Simulation summary

[DFT (r2SCAN)] cubic perovskite CsCdF3: cell volume per atom = 18 Å3/atom
[rev-vdW-DF2] Ga2AlBN4 [P-42m], +2.25% biaxial strain in the (001) plane: cell volume per atom = 10 Å3/atom
[r2SCAN+rVV10] KPbClF2 [Cmcm]: cell volume per atom = 21 Å3/atom
[hybrid DFT (HSE06)] LaBiAl2O6 [R3]: cell volume per atom = 11 Å3/atom
[r2SCAN+rVV10] NaCdP [P63mc]: cell volume per atom = 20 Å3/atom
[non-SCC DFTB (tight binding)] c-BN, +1.2% uniaxial strain along [001]: cell volume per atom = 6 Å3/atom [measured: unstrained BN (F-43m): volume = 5.91 Å³/atom (diffraction)]
[r2SCAN+rVV10] olivine-type Li2ZnI4: cell volume per atom = 31 Å3/atom [measured: volume = 31.79 Å³/atom (diffraction)]
[DFT (r2SCAN)] Pb3ZnSnGe4O14 [P1]: cell volume per atom = 14 Å3/atom
[Stillinger-Weber (force field)] zinc-blende CdS: cell volume per atom = 25 Å3/atom [measured: volume = 24.81 Å³/atom (diffraction)]
[r2SCAN+rVV10] InHfS2 [R-3m]: cell volume per atom = 23 Å3/atom
[DFT (r2SCAN)] GaAl7 [Fm-3m]: cell volume per atom = 16 Å3/atom
[DFT-PBE] CsCl-type RuAl: cell volume per atom = 14 Å3/atom [measured: volume = 13.39 Å³/atom (diffraction)]
[PET-MAD-S 1.6 (machine-learned potential)] BAl2N3 [P-3m1]: cell volume per atom = 7 Å3/atom
[DFT-PBE] MnBO3 [Pnma]: cell volume per atom = 9 Å3/atom
[r2SCAN+rVV10] Ga6Al [R-3m]: cell volume per atom = 17 Å3/atom
[DFT (r2SCAN)] Cs2ThO3 [C2/m]: cell volume per atom = 22 Å3/atom